First-principles data

At the DFT (r2SCAN) level, tetragonal HgPd5Sb (space group P4/mmm, no. 123) shows a calculated band gap Eg of 0.00 eV.

At the hybrid DFT (HSE06) level, CsPO3 (space group P21/c) shows a calculated band gap Eg of 6.97 eV.

Experiment gives CdAl2Se4 (I-4) a band gap of 3.07 eV (single crystal, 85 K, transmittance and reflectance). According to hybrid DFT (HSE06), CdAl2Se4 (space group Fd-3m) has a calculated band gap Eg of 2.39 eV.

At the hybrid DFT (HSE06) level, monoclinic CaGaMg2N3 (space group Cm, no. 8) shows a calculated band gap Eg of 2.41 eV.

Measurements on MoSSe (P3m1) find an optical gap of 1.68 eV (film, 1 layer, photoluminescence). According to GFN1-xTB (tight binding), hexagonal MoSSe (space group P-6m2, no. 187) (remark: doubtful: it relaxed to a cell whose proportions differ from the given one's by over 8%) has a calculated band gap Eg of 0.66 eV.

At the hybrid DFT (HSE06) level, tetragonal GeSi3 (space group P-4m2, no. 115) (+3% shear strain between [110] and [001]) shows a calculated band gap Eg of 0.86 eV.

According to DFT (r2SCAN), Li2CaCrO4 (space group I-42m) has a calculated band gap Eg of 2.20 eV.

According to DFT (LDA), tetragonal O8Rb3V (space group I-42m, no. 121) has a calculated band gap Eg of 1.09 eV.

According to DFT (r2SCAN), Mg2PCl (space group R-3m) has a calculated band gap Eg of 1.73 eV.

When ScN (Fm-3m) is measured, the band gap is 0.9 eV. At the AM05 level, h-ScN (space group P63/mmc) shows a calculated band gap Eg of 0.40 eV.

According to hybrid DFT (HSE06), SrCaTi2O6 (space group Pmn21) has a calculated band gap Eg of 3.78 eV.

At the DFT (r2SCAN) level, monoclinic O4SSn (space group P21/m, no. 11) shows a calculated band gap Eg of 4.45 eV.